r2SCAN+rVV10 run on Cs3Er2Se6Tb [C2/m] finished: atomic volume = 31.5 Å^3/atom
r2SCAN run on GeHfMn [P-62m] finished: atomic volume = 16.5 Å^3/atom
MACE-MPA-0+D3(BJ) (machine-learned potential) run on IBr [P21/c] finished: atomic volume = 39.2 Å^3/atom
LDA run on B2 ruthenium aluminide [Pm-3m] finished: atomic volume = 12.9 Å^3/atom; vs experimental value: volume = 13.39 Å³/atom (diffraction)
r2SCAN run on Be4FeSi [F-43m] finished: atomic volume = 8.2 Å^3/atom
r2SCAN+rVV10 run on N-niobium pentoxide [C2/m], +3% biaxial strain in the (100) plane finished: atomic volume = 14.5 Å^3/atom; vs experimental value: unstrained Nb2O5 (C2/c): volume = 11.91 Å³/atom (diffraction)
r2SCAN+rVV10 run on Ag3Cl8Hg2 [C2/m] finished: atomic volume = 25.0 Å^3/atom
r2SCAN+U run on CuNiO4Rh [Imma] finished: atomic volume = 10.6 Å^3/atom
PBEsol run on Ag2AlInO4 [C2/m] (remark: doubtful: it relaxed to a cell whose proportions differ from the given one's by over 8%) finished: atomic volume = 12.8 Å^3/atom
r2SCAN run on In3La2Ru2 [P-1] finished: atomic volume = 23.5 Å^3/atom
rigid-ion Morse (force field) run on GeO8Zn6 [Fm-3m] finished: atomic volume = 9.7 Å^3/atom
PBEsol run on CdI6K2Sn [R3], -2% biaxial strain in the (0001) plane finished: atomic volume = 40.7 Å^3/atom
r2SCAN run on Al2Ga3La2 [Cmcm] finished: atomic volume = 22.6 Å^3/atom
r2SCAN run on Ba2Pt4ScSn3 [P-4m2] finished: atomic volume = 24.2 Å^3/atom
HSEsol run on NbTaSi2C4 [P3m1], -2.4% uniaxial strain along [11-20] finished: atomic volume = 11.9 Å^3/atom
r2SCAN run on Ca2Ir2Ga3 [C2/m] finished: atomic volume = 19.5 Å^3/atom
r2SCAN+SOC run on Pt2Ru4TaW [C2/m] finished: atomic volume = 14.6 Å^3/atom
r2SCAN+U run on Ca2HfO6Ti [P21/c] finished: atomic volume = 11.9 Å^3/atom
r2SCAN run on SrGaO [P21/m] finished: atomic volume = 17.8 Å^3/atom
r2SCAN run on GaLiPtRh [F-43m] finished: atomic volume = 13.0 Å^3/atom
r2SCAN+rVV10 run on La5BiSe4 [Immm] finished: atomic volume = 29.8 Å^3/atom
r2SCAN run on K4CdPu3O12 [Im-3m] finished: atomic volume = 15.2 Å^3/atom
r2SCAN run on orthorhombic iron tetraboride finished: atomic volume = 7.1 Å^3/atom; vs experimental value: volume = 7.28 Å³/atom (diffraction)
r2SCAN+rVV10 run on HgK2Te [Fm-3m] finished: atomic volume = 34.4 Å^3/atom